Computed values

When Mn3Co (Pm-3m, No. 221) is calculated with r2SCAN meta-GGA (remark: doubtful), the electronic DOS in a window of about ±0.4 eV centered on the Fermi energy is 1.290 states/eV per atom.
We ran r2SCAN+rVV10 on Y2GeTe4 (C2/m, No. 12) (at 300 K) and found that its cutoff frequency for 50% of the phonon heat transport in 100 nm grains is 37 cm^-1 and its cutoff frequency for 90% of the phonon heat transport in 100 nm grains is 139 cm^-1.
We ran r2SCAN meta-GGA on Na2MgPaS4 (P2/m, No. 10) and found that its enthalpy of formation is -1.7 eV atom⁻¹.
When Y3GaAl2 (P-3m1, No. 164) is calculated with r2SCAN meta-GGA, the plasma energy is 3.83 eV, the √⟨v_F²⟩ is 6.25 ×10⁵ m/s, the ρλ is 23.0 ×10⁻¹⁶ Ω m², the smallest intraband plasma frequency is 3.67 eV, the ħω_p (max) is 3.91 eV and the resistivity scaling figure of merit ρλ for the best axis is 22.7 ×10⁻¹⁶ Ω m².
When C7H8N4S (P21, No. 4) (at 1 GPa) is calculated with GW (G0W0 from r2SCAN), the calculated band-gap energy is 4.6 eV.
When a boron substitutional on silicon (B_Si) in orthorhombic carnegieite NaAlSiO4 (site 4a at 0.22 0.05 0.37) is calculated with r2SCAN with HSE06 band edges (remark: further charges may be stable), the no. of unpaired electrons for defect charge 0 is 1 and the no. of unpaired electrons for defect charge -1 is 0.00.
We ran r2SCAN+rVV10 on the Ag3VSe2S2 (201) surface (Cmm2, No. 35) (V-terminated, with 2 S beneath, from the bulk band edges) and found that its surface EA is 4.2 eV.
When InGeF7 (P21, No. 4) is calculated with r2SCAN meta-GGA, the per-axis rms displacement of In atoms from equilibrium at 0 K is 0.034 Å, the per-axis rms displacement of Ge atoms from equilibrium at 0 K is 0.035 Å and the per-axis rms displacement of F atoms from equilibrium at 0 K is 0.062 Å.
When the NiAs-type rhodium monotelluride (20-21) surface is calculated with r2SCAN+rVV10, the work function φ is 4.8 eV.
We ran r2SCAN meta-GGA on Pb4P6N12S (I-43m, No. 217) and found that its energy separation ΔE to the next valence band is 0.02 eV.
When the Sc3Pt2Au (100) surface (P4/mmm, No. 123) (terminated by half a plane of Pt2Au, with 3 Sc beneath) is calculated with r2SCAN meta-GGA, the direction-averaged surface stress (tensile positive) is 1.3 N/m.
When ZrRh2Cd (Fm-3m, No. 225) is calculated with r2SCAN meta-GGA, the modulus of rigidity is 62 GPa and the E is 167 GPa.
We ran PBEsol+DMFT on MnCN2 (manganese(II) carbodiimide) (R-3m, No. 166) and found that its highest long-lived on-site d-electron moment in the paramagnetic (PM) phase is 4.765 Bohr magnetons and its largest instantaneous d-electron local moment is 4.790 Bohr magnetons.
When KY2NbO6 (C2/m, No. 12) is calculated with r2SCAN meta-GGA, the principal EFG component V_zz at the K site is 2.69 ×10²¹ V/m², the EFG asymmetry parameter η at the K site is 0.51, the magnitude of the K quadrupole coupling constant is 3.92 MHz, the highest-frequency K NQR line is 2.04 MHz, the principal EFG component V_zz at the Nb site is 8.83 ×10²¹ V/m² and the EFG asymmetry parameter η at the Nb site is 0.01.
When ZrP2S8 (P-4n2, No. 118) is calculated with r2SCAN+rVV10 shifted to the HSE06 gap, the calculated optical absorption onset relative to E_g is 0.44 eV, the direct optical absorption onset E_onset at 10 μm⁻¹ is 3.60 eV, the direct absorption coefficient at 589 nm is 0.00 per μm and the ideal PCE at 0.5 μm absorber thickness (direct transitions only) is 7.2 %.
We ran DFT (PBEsol) on Ca2ZrTiN4 (P4mm) (remark: doubtful) and found that its electron effective mass m* is 0.29 m₀.
We ran optB88-vdW on a neutral Ag-on-Al antisite in LaYAgAl (F-43m) (32-atom cell) and found that its electronic DOS in a window of about ±0.4 eV centered on the Fermi energy is 0.952 states/eV per atom.
When In6S7 (hexaindium heptasulfide) (P21/m, No. 11) (on the r2SCAN structure) is calculated with LC-ωPBE, the calculated band-gap energy is 5.0 eV. When it is measured, the band gap is 0.64 eV (single crystal, electrical conductivity and Hall coefficient against temperature).
We ran r2SCAN+rVV10 on Ta2V3Mn (R-3m, No. 166) and found that its average volume per atom is 14 Å³ per atom.
When TlVO2(SO4)·3H2O (P21) is calculated with r2SCAN meta-GGA, the elastic constant C11 is 143 GPa, the elastic constant C12 is 15.7 GPa, the elastic constant C13 is 27.0 GPa, the elastic constant C22 is 44.3 GPa, the elastic constant C23 is 20.7 GPa and the elastic constant C33 is 50.6 GPa.
We ran r2SCAN meta-GGA on PdAl2 (Fm-3m, No. 225) and found that its enthalpy of formation is -0.6 eV atom⁻¹.
When the (100) face of sanbornite (barium disilicate) (Ba-terminated, with 2 O beneath, from the bulk band edges) is calculated with HSE06 hybrid DFT, the surface ionization potential is 6.0 eV.
We ran r2SCAN meta-GGA on the Ag2TaSbO6 (21-31) surface (R-3, No. 148) and found that its specific surface energy is 1.1 J m⁻².
We ran r2SCAN meta-GGA on La2Bi2Ti3O12 (Fmm2, No. 42) and found that its elastic constant C44 is 72.9 GPa, its elastic constant C55 is 77.2 GPa and its elastic constant C66 is 47.6 GPa.